r2SCAN+U+rVV10 predicts that CoFeCl₄ in P-42c has an energy separation between the spin-up and spin-down valence band maxima of 0.66 eV and an E_CBM(opposite spin) − E_CBM of 0.27 eV. r2SCAN predicts that La₂RhPd₃Si₄ in P-4m2 has an Im ε_inter at ħω = 3 eV of 8.4 and an Im ε_inter at ħω = 5 eV of 7.6. HSE06+D3 gives ZrSnO₄ in Cmmm a calculated lowest direct bandgap of 4.08 eV, a density of 6.21 g/cm^3 and a formation energy with respect to competing phases of 49 meV/atom. r2SCAN predicts that yttrium fluoroselenide in Cmcm has a shear modulus G of 24.9 GPa, a Young's modulus E of 65.6 GPa, a Poisson ratio (ν) of 0.32, a density of 4.72 g/cm^3, a bulk modulus (K) of 55.0 GPa and an elastic anisotropy index Aᵁ of 4.9. r2SCAN predicts that MoRu₃ in Pmmn has a spectral position of the reflectivity minimum of 570 nm and a dip reflectance of 64 %. r2SCAN gives SrHgCd in P-6m2 an unscreened free-electron (Drude) plasma energy of 4.84 eV, a −Re(ε)/Im(ε) at a wavelength of 633 nm of 1.1, a percentage of solar radiation absorbed by an opaque slab of 33 %, a visible light transmission (VLT) through a 10 nm film of 46 % and a width of the hyperbolic region of 0.00 eV. r2SCAN+SOC gives BaLaCrO₄ in I4mm a Cr orbital moment for magnetization along the c axis of -0.022 Bohr magnetons and a Cr orbital moment for magnetization along [1 −1 0] of -0.024 Bohr magnetons. r2SCAN predicts that Ni4Au in I4/m has an atomic volume of 12.0 Å3/atom. LDA predicts that TaCoNiAl in F-43m has a formation energy per atom of -0.48 eV per atom. r2SCAN predicts that Rh2SnS3 in P-3m1 has an Im ε_inter at ħω = 0.5 eV of 41, an Im ε_inter at ħω = 0.75 eV of 35, an Im ε_inter at ħω = 1 eV of 34, an Im ε_inter at ħω = 1.25 eV of 26, an Im ε_inter at ħω = 1.5 eV of 18 and an Im ε_inter at ħω = 2 eV of 17. r2SCAN gives SrAlCmO₄ in I4mm an average electron effective mass of 0.98 m₀. PBEsol gives NaLiBe₂As₂ in P-3m1 an εs of 15.8. r2SCAN predicts that RuPt₂Sn₄ in R-3m has an atomic volume of 20.9 Å3/atom. DD-RSH-CAM predicts that N_{O} in double perovskite Ba₂CaTeO₆ has a transition level ε(0/+1) measured from the VBM of 2.53 eV, a transition level ε(0/+1) measured down from the CBM of 4.36 eV, a transition level ε(-1/0) measured from the VBM of 3.60 eV and a transition level ε(-1/0) measured down from the CBM of 3.29 eV. r2SCAN gives Sc₂HfNi in Cmcm a L* of 77, a redness (a*) of 0.00, a colour coordinate b* of 0.00 and a C* of 0.00. r2SCAN+U shifted to the HSE06 gap gives V₃Si₂O₈ in Pc a static refractive index n(0) of 2.23, an electronic dielectric constant of 4.97, a n at 589 nm of 2.44, a static electronic birefringence of 0.434, a birefringence at 589 nm of 1.294 and a direct optical absorption onset E_onset at 1 μm⁻¹ of 1.70 eV. r2SCAN predicts that a (111) slab of Cs₂BaSiO₄ in C2/m (remark: perhaps lowered by a distortion) has a surface energy σ of 0.47 J/m². r2SCAN predicts that Zr₆IrGa₂ in P-62m has an Im ε_inter at ħω = 0.5 eV of 68, an Im ε_inter at ħω = 0.75 eV of 38, an Im ε_inter at ħω = 1 eV of 29, an Im ε_inter at ħω = 1.25 eV of 22, an Im ε_inter at ħω = 1.5 eV of 22 and an Im ε_inter at ħω = 2 eV of 20. r2SCAN predicts that La₃Ag₄Al₂ in C2/m has an Im ε_inter at ħω = 3 eV of 6.8 and an Im ε_inter at ħω = 5 eV of 6.6. LAK gives Vac_{S}× (site 4 of 4) in HgZn₅S₄Se₂ in P1 (24-atom simulation cell, with respect to the elemental phases) (remark: doubtful: it includes the strain energy of another functional's geometry) a formation energy E_f of 1.61 eV. r2SCAN+U and PBEsol+U gives SnV₄S₈ in F-43m (remark: signs depend on the cell's orientation) a d14 of 1.2 pC/N, a d16 of 1.0 pC/N, a d21 of 2.2 pC/N, a d22 of -1.0 pC/N, a d23 of -0.9 pC/N and a d25 of 1.4 pC/N. PBEsol predicts that KGaGeO₄ in I-4 (-3% strain along [110], no Poisson relaxation) has an energy relative to the unstrained structure of 4.594 meV/atom and a σ (uniaxial, tension positive) of -2.742 GPa. r2SCAN+rVV10 gives Zn3MnS4 in P3m1 a lowest zone-centre optical mode frequency of 51 cm^-1. r2SCAN+rVV10 gives a (001) slab of CaYCuTe₃ in P2₁/m (outermost layer 2 Te, subsurface Y, from the bulk band edges) a surface ionization energy of 4.78 eV. the RPA on a reaction (on r2SCAN's orbitals) predicts that Rh₆CuGa₅ in Cmmm has a ΔE_RPA for Ga(s) release of 1.59 eV per Ga atom. r2SCAN predicts that Rb₂RhCl₂F₄ in I4/mmm has a Rh atomic magnetic moment μ(Rh) of 0.61 Bohr magnetons and a F atomic magnetic moment μ(F) of 0.06 Bohr magnetons. r2SCAN+U predicts that Mn₂Pt₂O₇ in Fd-3m has a density of states at the Fermi level of 0.25 per eV per atom. r2SCAN+U predicts that RbVF₃ in Pm-3m has an atomic volume of 14.7 Å3/atom. Measurements on it find a volume of 14.63 Å³/atom (diffraction). r2SCAN+rVV10 predicts that ScNiBi (110) on MgO (100) has a work of separation W_sep of 0.67 J/m², a shortest interatomic distance across the interface of 2.29 Å and an interfacial dipole of 1.76 eV. r2SCAN+rVV10 shifted to the HSE06 gap gives Sr2ZnBi2 in Cmc21 a calculated absorption onset relative to the band gap of 0.10 eV, a direct optical absorption onset E_onset at 10 μm⁻¹ of 1.78 eV, an optical absorption coefficient for vertical transitions at a wavelength of 589 nm of 16 per μm and a photovoltaic efficiency limit of a 0.5 μm film from direct optical transitions of 11.0 %. r2SCAN gives NiPt₆In in P4/mmm a principal EFG component Vzz at the Ni site of 1.23 ×10²¹ V/m², an EFG asymmetry parameter η at the Ni site of 0.18, an absolute value of the nuclear quadrupole coupling constant of nickel of 4.83 MHz, a frequency of the uppermost Ni NQR line of 2.43 MHz, a principal EFG component Vzz at the In site of 1.44 ×10²¹ V/m² and an EFG asymmetry parameter η at the In site of 0.24. r2SCAN predicts that Gd₂YN₃ in P-3m1 has a principal EFG component Vzz at the Gd site of -0.73 ×10²¹ V/m², an EFG asymmetry parameter η at the Gd site of 0.00, an absolute value of the nuclear quadrupole coupling constant of gadolinium of 22.4 MHz, a frequency of the uppermost Gd NQR line of 11.2 MHz, a principal EFG component Vzz at the Y site of 0.56 ×10²¹ V/m² and an EFG asymmetry parameter η at the Y site of 0.00.